When NaAlBiH (space group P6$_{3}$mc) is calculated with r2SCAN, the E$_{form}$ is -0.3 eV/atom. We ran HSE06+D3 on Cu$_{2}$BeSiTe$_{4}$ (space group Pmn2$_{1}$) and found that its E$_{form}$ is -0.2 eV/atom. We ran r2SCAN on IrCuZn$_{6}$ (space group P4/mmm) and found that its E$_{form}$ is -0.2 eV/atom. When La$_{8}$N$_{5}$ (space group C2/m) is calculated with r2SCAN, the E$_{form}$ is -1.1 eV/atom. When LaTa$_{2}$Ge$_{2}$ (space group I4/mmm) is calculated with PBEsol, the E$_{form}$ is -0.6 eV/atom. When NiAuCuIn (space group P4$_{2}$22) is calculated with LDA (remark: doubtful: it includes the strain energy of another functional's geometry), the E$_{form}$ is -0.1 eV/atom. We ran r2SCAN on NbVInC (space group P63mc) and found that its E$_{form}$ is -0.5 eV/atom. When RbMnP$_{2}$Se$_{7}$ (space group P1) is calculated with r2SCAN+rVV10, the E$_{form}$ is -0.5 eV/atom. When Nb3GaSi5 (space group P3121) is calculated with r2SCAN, the E$_{form}$ is -0.5 eV/atom. When TlCdAsBr$_{6}$ (space group P312) is calculated with PBEsol, the E$_{form}$ is -0.8 eV/atom. We ran r2SCAN+rVV10 on NaCrSi$_{2}$O$_{6}$ pyroxene and found that its E$_{form}$ is -2.8 eV/atom. We ran r2SCAN+rVV10 on Na$_{10}$SrSn$_{12}$ (space group I-43m) and found that its E$_{form}$ is -0.3 eV/atom. When ScHf$_{2}$Zr$_{2}$ (space group C2/m) is calculated with PBEsol, the E$_{form}$ is 0.0 eV/atom. We ran r2SCAN on Hf$_{3}$Zr$_{3}$MnTe$_{2}$ (space group P-62m) and found that its E$_{form}$ is -0.5 eV/atom. When Y$_{2}$CuSn (space group Amm2) is calculated with r2SCAN, the E$_{form}$ is -0.5 eV/atom. When C$_{7}$H$_{5}$NdO$_{7}$S (space group P-1) is calculated with r2SCAN+rVV10, the E$_{form}$ is -1.0 eV/atom. When cubic barium metaplumbate (space group Pm-3m) is calculated with r2SCAN, the E$_{form}$ is -1.9 eV/atom. We ran r2SCAN on Sc$_{5}$Si$_{3}$ (space group P6$_{3}$/mcm) and found that its E$_{form}$ is -0.8 eV/atom. As measured, it has a formation enthalpy of -719.1 kJ/mol (solute-solvent drop calorimetry at 1473 K). When Ga4SnS7 (space group Pc) is calculated with BEEF-vdW, the E$_{form}$ is -0.7 eV/atom. When HfZr$_{5}$Pd$_{6}$ (space group C2/m) is calculated with r2SCAN, the E$_{form}$ is -0.6 eV/atom. When MnSiTe3 (space group Cc) is calculated with r2SCAN, the E$_{form}$ is -0.2 eV/atom. We ran r2SCAN on Hf$_{2}$InN (space group R-3m) and found that its E$_{form}$ is -1.1 eV/atom. When ordered Hg$_{0.5}$Zn$_{0.5}$Se (space group Pna2$_{1}$) is calculated with r2SCAN+D4 (remark: doubtful: it includes the strain energy of another functional's geometry), the E$_{form}$ is -0.5 eV/atom. When a random alloy of PbTe0.743Se0.257 (space group Fm-3m) is calculated with r2SCAN+rVV10, the E$_{form}$ is -0.5 eV/atom. When D023 zirconium trialuminide (space group I4/mmm) is calculated with BLYP, the E$_{form}$ is -0.5 eV/atom. Experiment gives it a formation enthalpy of -206.4 kJ/mol, or -0.5348 eV/atom (D023 tetragonal (tI16), 298 K, solution calorimetry in liquid Al). When Ag$_{2}$In (space group Cmcm) is calculated with r2SCAN, the E$_{form}$ is -0.1 eV/atom. When PbNpIrO6 (space group P-31c) is calculated with r2SCAN, the E$_{form}$ is -1.9 eV/atom. We ran r2SCAN on Cd$_{3}$BeO$_{4}$ (space group P2$_{1}$3) (spin polarisation off) and found that its E$_{form}$ is -1.4 eV/atom. When sodium carbonate (space group P2$_{1}$/m) is calculated with LDA (remark: doubtful: it includes the strain energy of another functional's geometry), the E$_{form}$ is -2.0 eV/atom. In experiments on Na2CO3 (C2/m), the formation enthalpy is -1130.7 kJ/mol (298.15 K). We ran SCAN+rVV10 on ordered Ta$_{0.5}$Nb$_{0.5}$Te$_{2}$ (space group R3m) and found that its E$_{form}$ is -0.4 eV/atom. When Zr$_{3}$S$_{3}$Se$_{2}$Te (space group R3) is calculated with HSE06+D3(BJ), the E$_{form}$ is -1.6 eV/atom. We ran r2SCAN+rVV10 on Ba$_{2}$OIF (space group Cmme) and found that its E$_{form}$ is -3.1 eV/atom.